* ordered Tl2S0.5Se0.5 (C2/m): r²SCAN volume per atom 32.6 A^3/atom
* Fe4CoAl2 (R-3m), at a pressure of 4 GPa: LDA volume per atom 10.6 A^3/atom
* Nb4GaSnC2 (P-6m2): r²SCAN volume per atom 15.2 A^3/atom
* Mg3Au4Zn2 (C2/m): r²SCAN volume per atom 16.9 A^3/atom
* Cu3AsP (P-3m1): r²SCAN+rVV10 volume per atom 14.8 A^3/atom
* Ag2HfTe3 (C2/m): r²SCAN volume per atom 28.4 A^3/atom
* C12H12F3NO3S (P1): r²SCAN+rVV10 volume per atom 9.3 A^3/atom; vs observed: volume 10.41 Å³/atom (293 K, diffraction)
* Eu2ZnCoO2S2 (P3m1): r²SCAN volume per atom 17.8 A^3/atom
* La2ScRhZn2 (I4/mmm): PET-MAD-S 1.6 (machine-learned potential) volume per atom 22.5 A^3/atom
* Sc6O6SeS2 (P-31m): r²SCAN volume per atom 13.9 A^3/atom
* Cd3Se2Te (P3m1), (0001)-plane biaxial strain: +3%: bond-order (force field) volume per atom 30.6 A^3/atom
* C13H10N2O3 (P-1): r²SCAN+rVV10 volume per atom 9.2 A^3/atom
* ZnMnO3 (Pnma): r²SCAN+U volume per atom 11.2 A^3/atom
* Cs2PbCdF6 (Fm-3m): r²SCAN volume per atom 20.1 A^3/atom
* Nb0.75Zr0.25B2 (P6/mmm), random alloy: r²SCAN volume per atom 9.5 A^3/atom
* CsLiCoBr4 (P21/m): r²SCAN+U+rVV10 volume per atom 30.7 A^3/atom